r2SCAN with HSE06 band edges predicts that an O-site vacancy in hexagonal BaGeTeO₆ [P6̄c2, #188] (remark: further charges may be stable) has a number of unpaired electrons in the +2 charge state of 0.00, a number of unpaired electrons in the +1 charge state of 1 and a number of unpaired electrons in the 0 charge state of 0.00.

AMSET without the carriers' screening of phonons (r2SCAN's bands fitted to HSE06's, with spin-orbit coupling) predicts that Be5Te3Se2 [C2] (temperature: 600, bands: hse06, carriers: holes, doping: 19) has a S (AMSET, p = 10¹⁹ cm⁻³, T = 600 K) of 362 μV/K, an AMSET-calculated p-type power factor maximized over carrier concentration at 600 K of 18.4 μW/(cm K²), a maximum p-type power factor along the best axis at 600 K from AMSET of 19.6 μW/(cm K²), a p-type power factor anisotropy at 600 K (AMSET, best-axis peak over worst-axis value at the same doping) of 1.1 and a p-type zT_max at 600 K for an assumed κ_lat of 0.69.

hybrid DFT (HSE06) gives NiAgCuAl5 [P3m1] a calculated band gap of 0.00 eV.

PET-OMat-S (machine-learned potential) gives Hf at the Au position in L12 AuCu₃ (1-in-8 replacement) a ΔE_sub of 0.18 eV.

r2SCAN+U predicts that triclinic BaNiB₂O₅ [P1, #1] has a formation energy per atom of -2.54 eV atom⁻¹.

DFT (r2SCAN) predicts that orthorhombic LiBaLaS₃ [Pnma, #62] has a ⟨V_Bader⟩(Li) of 3.3 Å3, a ⟨V_Bader⟩(Ba) of 26.4 Å3, a ⟨V_Bader⟩(La) of 21.3 Å3 and a ⟨V_Bader⟩(S) of 31.6 Å3.

hybrid DFT (HSE06) predicts that S vacancy in CuZn3InS5 [P1] (site 1a at 0.37 0.2 0.4) (remark: further charges may be stable) has a (2+/0) level relative to the valence band maximum of 1.01 eV and a (2+/0) level's depth below the conduction band minimum of 1.16 eV.

MACE-MPA-0 (machine-learned potential) predicts that monoclinic Mg₂Zn₄SeS₄Te [Cm, #8] has a shear modulus (VRH average) of 21.99 GPa, a VRH Young's modulus of 58.02 GPa, a frequency of the highest optical mode at Γ in the computed cell of 336.6 cm^-1, a formation energy referenced to the Cm phases of Mg₂Zn₄Se₅Te and Mg₂Zn₄S₅Te of -7.846 meV per atom, a ν_VRH of 0.320 and a longitudinal sound speed in the polycrystalline material of 4.652 km s⁻¹.

SCAN predicts that hexagonal YbAgGe [P6̄2m, #189] has a unit cell dimension a of 6.988 Å and a c-axis length of 4.246 Å. In the lab, it shows a = 7.05, c = 4.14 Å (hexagonal ZrNiAl-type, 300 K, diffraction).

DFT (r2SCAN) gives YCuGa [P-6m2] an ε1 at 633 nm of -6.1 and an absorptive part ε2 of the complex permittivity for 633 nm light of 14.

DFT (r2SCAN) predicts that RhPtAgSn [F-43m] has a per-atom electron population of the occupied Rh(4d) states of 8.6, an occupied Rh 4d band center relative to the Fermi level of -2.19 eV, a per-atom electron population of the occupied Pt(5d) states of 9.2, an occupied Pt 5d band center relative to the Fermi level of -3.51 eV, a per-atom electron population of the occupied Ag(4d) states of 9.8 and an occupied Ag 4d band center relative to the Fermi level of -4.93 eV.

DFT (r2SCAN) gives orthorhombic Ca₆Tl₅Sn [Cmmm, #65] a reflectance at a wavelength of 450 nm of 45 %, a reflectance at a wavelength of 550 nm of 63 %, a reflectance at a wavelength of 633 nm of 75 % and a reflectance at a wavelength of 650 nm of 77 %.